With PBE, we obtain for tungsten silicide (WSi) (P4/nmm, no. 129) a calculated band gap of 0.00 eV.
Calculations on CSi2O6 (C222) with RPBE yield a calculated band gap of 6.29 eV.
With r2SCAN, we obtain for Sr$_{2}$CoO$_{3}$F (P-1, no. 2) a calculated band gap of 0.80 eV.
With vdW-DF-cx, we obtain for AlB$_{3}$N$_{2}$P$_{2}$ (P3m1, no. 156) a calculated band gap of 0.00 eV.
Calculations on MnScSb$_{2}$O$_{6}$ (P-1, no. 2) with HSE06 yield a calculated band gap of 2.74 eV.
Calculations on AlB2-type MgB$_{2}$ (biaxially strained by -1.6% in the (11-20) plane) with PBE yield a calculated band gap of 0.00 eV. Experiment gives unstrained MgB2 (P6/mmm) a band gap of 0 eV (a metal, no gap).
Calculations on AlB$_{2}$N$_{2}$P (P3m1, no. 156) with PBE0 yield a calculated band gap of 1.55 eV.
With HSE06, we obtain for In$_{2}$(TeO$_{3}$)$_{3}$ (Pnma, no. 62) a calculated band gap of 4.33 eV.